- Cs2Rb2PuO6 in C2/m: r2SCAN shifted to the HSE06 gap + spin-orbit coupling theoretical excess of the optical onset over the energy gap 0.41 eV, photon energy at which the direct absorption coefficient reaches 10 μm⁻¹ 4.09 eV, 589 nm absorption coefficient due to k-conserving transitions 0.00 per μm, ideal PCE at 0.5 μm absorber thickness (direct transitions only) 9.2 %
- monoclinic Al6 Ta1 Ti4 W1 in #12: r2SCAN+SOC heat of formation -0.4 eV atom⁻¹
- tetragonal As2 Ba1 Be2 in #139: PBEsol (remark: without LO-TO splitting) ω_max(Γ) 513 1/cm
- tetragonal Ag2 Al3 Cu1 W2 in #99, Ti substituting for W (Ti_{W}) (next to 4 Ag, 4 Al and 4 Cu), 1 out of 8: PET-OMat-S (machine-learned potential) substitution energy E_sub -1.6 eV
- cubic NaCl(100) with a cubic LuMg(100) overlayer: r2SCAN+rVV10 (remark: this method failed a lab check: work of separation) work of interfacial separation 0.319 J/m^2
- BaZnS2 in Pnma: r2SCAN+rVV10 density-of-states mass of conduction electrons 0.72 m0, effective density of states for electrons at T = 300 K 1.5e+19 per cm³, E_CB2 − E_CB1 0.23 eV, hole effective mass mh* 2.7 m0, hole DOS mass mdh 6.7 m0, effective density of states at the valence band edge at 300 K 4.4e+20 per cm³
- tetragonal Ag1 Ba2 O4 Sc1 in #123: r2SCAN average volume per atom 18 Å^3/atom
- Sr4Ti3O10 in I4/mmm, Ga substituting for Ti (site 2 of 2), 16.7% Ga: GAM (remark: doubtful: the moment doesn't fit the electron count, so bands are partly filled on this k-mesh) theoretical largest eigenvalue gap in the neighborhood of the Fermi level 1.775 eV, theoretical highest occupied to lowest unoccupied eigenvalue gap 0.000 eV; vs measured: Sr4Ti3O10 (I4/mmm): band gap = 3.39 eV (film, 49.3 nm, in the basal plane, ellipsometry and reflectivity)